Calculated properties

La-ended La2SiO5 (010) (X1 oxyorthosilicate type) covered by Ag (111) / r²SCAN+rVV10 (remark: this method failed a lab check: a work of adhesion's change between two substrates) / work of separation 0.65 J/m² / work of adhesion (at most twice the metal's surface energy) 0.65 J/m² / contact angle 118 degrees
SnSr(0 1 0) surface (space group Cmcm), Sr-terminated, with Sn beneath / DFT (r2SCAN) / work function 2.0 eV
Sc2Mn2Zn6Cd4LuTl3S18 (space group R-3m) / DFT (r2SCAN) / largest atomic moment 4.14 μB / magnetisation 0.00 T / lead of parallel spins over the best other order -116 meV per magnetic atom
Ni3Cu2Al2 (space group C2/m) / DFT (r2SCAN) (remark: metallic, and in good metals electrons carry most of the heat) / bulk over shear modulus 2.71 / longitudinal sound speed 5.91 km/s / transverse sound speed 2.94 km/s / mean sound speed 3.30 km/s / Debye temperature 434 K / minimum lattice thermal conductivity 1.3 W/(m K)
NbLi5O5 (space group C2/c) / DFT (r2SCAN) / elastic constant (C44) 62.4 GPa / elastic constant (C55) 41.5 GPa / elastic constant (C66) 52.5 GPa / elastic constant (C15) 7.1 GPa / elastic constant (C25) 1.2 GPa / elastic constant (C35) -2.3 GPa
ScSbO3 (space group R3m) / DFT (r2SCAN) / gap slope with pressure -19.1 meV/GPa / calculated gap slope with log volume 1.56 eV / calculated least direct gap slope with log volume 1.92 eV / hydrostatic bulk modulus 81.7 GPa
Pn-3m Cu2O(110) on P-4m2 CdZnTe2(001) [zincblende (100)] / r²SCAN+rVV10 / shortest distance across 1.94 Å
NiTaCsS3 (space group P2_1/m) / DFT (r2SCAN) / mean Bader basin volume (Cs) 34.8 Å³ / mean Bader basin volume (Ni) 11.7 Å³ / mean Bader basin volume (Ta) 12.4 Å³ / mean Bader basin volume (S) 25.4 Å³
RhMnB2 (space group P2_1/c) / DFT (r2SCAN) / largest atomic moment 2.76 μB / magnetisation 0.93 T / size of the spin polarisation at Fermi level 23 % / lead of parallel spins over the best other order 5 meV per magnetic atom
I-42m Ag2ZnSnS4 (001)/P4/nmm WO3 (001) junction / r²SCAN+rVV10 / work of separation 0.35 J/m² / shortest distance across 2.29 Å / interface dipole -1.33 eV
Ti3Na2Cl8 (space group C2/m), T/K = 300 / r²SCAN+U / lattice thermal conductivity (a) 1.9 W/(m K) / lattice thermal conductivity (b) 1.9 W/(m K) / lattice thermal conductivity (c) 1.5 W/(m K)
ordered In0.625Ga0.375P (space group Cm), P-site Se (Se(P)) (site 5 of 8), 1-in-24 replacement / DFT (r2SCAN) (remark: doubtful) / substitution energy 0.3 eV
Ge0.26Si0.23Te0.51 glass / r²SCAN+rVV10 (remark: a learned potential made the glass) / density 4.75 g/cm³
CdSr2P2 (space group Cmc2_1) / LAK / mean electron mass 0.24 electron masses
A-type praseodymium(III) oxide (space group P-3m1) / DFT (r2SCAN) (remark: without LO-TO splitting) / top optical phonon 455 cm⁻¹ [measured: highest zone-centre phonon = 413 cm⁻¹ (single crystal, Raman spectroscopy)]
LaRhBi2 (space group P4/nmm) / r²SCAN+rVV10 / net moment 0.1 μB per atom